First-principles data

formula; space group; system; functional; result; lab value
Rb2MnGeCl6; Fm-3m; -; r2SCAN+U; calculated minimum direct band gap 2.99 eV; -
rock-salt SrTe; Fm-3m; -; PBEsol; calculated E_gap 1.55 eV; smallest direct gap 3.6 eV (optical spectroscopy)
lanthanum copper oxyselenide; P4/nmm; -0.5% biaxial strain in the (110) plane; LDA (VWN); hole effective mass mh* harmonically averaged over directions 0.525 m₀; LaCuOSe (P4/nmm): hole mass 1.6 m_e (film, 1.7e+21 carriers per cm³, Mg-doped, degenerate, Drude analysis with Hall data, free-carrier absorption)
B2 PdCu; -; -; r²SCAN; "electron-phonon interaction constant lambda 0.099; electronic mean free path ℓ at 300 K 34.91 nm"; -